RuIn3 (P42/mnm): calculated and measured properties

Lattice thermal conductivity at 300 K
- calculated, r2SCAN meta-GGA: 3.8 W/(m K)
- calculated, Boltzmann equation in the hybrid HSE06, by the Boltzmann equation in HSE06: 4.28 W/(m K)
- calculated, Boltzmann equation in the hybrid HSE06: 4.28 W/(m K)
- calculated, GGA-PBEsol: 4.075 W/(m K)
- calculated, Boltzmann equation in r²SCAN: 3.77 W/(m K)
- calculated, PET-OMat-S (machine-learned potential): 3.281 W/(m K)
- expt.: 5.5 W/(m K) (thermal conductivity, 300 K, less the electrons' part, lattice part)
- expt.: 2 W/(m K) (thermal conductivity, polycrystal, 290 K, steady state)

Lattice constant a
- calculated, DFT-LDA: 6.915 Å
- calculated, HSE06 hybrid DFT: 7.007 Å
- calculated, SCAN: 6.985 Å
- calculated, r2SCAN meta-GGA: 7.022 Å
- calculated, BEEF-vdW: 7.138 Å
- calculated, AM05: 6.976 Å
- calculated, B3LYP: 7.111 Å
- calculated, PBE+D3: 7.025 Å
- calculated, GGA-PBEsol: 6.979 Å
- calculated, r²SCANh: 7.002 Å
- calculated, BLYP: 7.217 Å
- calculated, r²SCAN+D4: 7.006 Å
- calculated, PBE0: 7.005 Å
- calculated, GGA-PBE: 7.085 Å
- expt.: 6.995 Å (powder X-ray diffraction)
- expt.: 7.003 Å (diffraction)

Debye temperature
- calculated, vdW-DF3-opt2: 288 K
- calculated, HSE06 hybrid DFT: 309 K
- calculated, rev-vdW-DF2: 287 K
- calculated, r²SCAN0: 320 K
- calculated, vdW-DF-cx: 294 K
- calculated, r²SCANh: 308 K
- calculated, LAK: 287 K
- calculated, GGA-PBE: 283 K
- calculated, PBE0: 312 K
- calculated, r2SCAN meta-GGA: 299 K
- calculated, r²SCAN+D3: 302 K
- calculated, RPBE: 276 K
- calculated, DFT-LDA: 303 K
- calculated, GGA-PBEsol: 297 K
- expt.: 258 K (single crystal, calorimetric, specific heat)

Heat capacity at 300 K
- calculated, r2SCAN meta-GGA: 96.8 J/(K mol RuIn3)
- expt.: 100 J/(mol K) (heat capacity, single crystal, 300 K, specific heat)

Lattice constant c
- calculated, r²SCAN+rVV10: 7.251 Å
- calculated, DFT-LDA: 7.172 Å
- calculated, revPBE+D3: 7.21 Å
- calculated, revTPSS: 7.193 Å
- calculated, vdW-DF-cx: 7.239 Å
- calculated, GGA-PBEsol: 7.234 Å
- calculated, optB86b-vdW: 7.287 Å
- calculated, HSE06 hybrid DFT: 7.267 Å
- calculated, HSE06+D3: 7.125 Å
- calculated, MS2: 7.237 Å
- calculated, r2SCAN meta-GGA: 7.299 Å
- calculated, GGA-PBE: 7.361 Å
- calculated, PBE0: 7.266 Å
- calculated, rev-vdW-DF2: 7.302 Å
- expt.: 7.236 Å (powder X-ray diffraction)
- expt.: 7.247 Å (diffraction)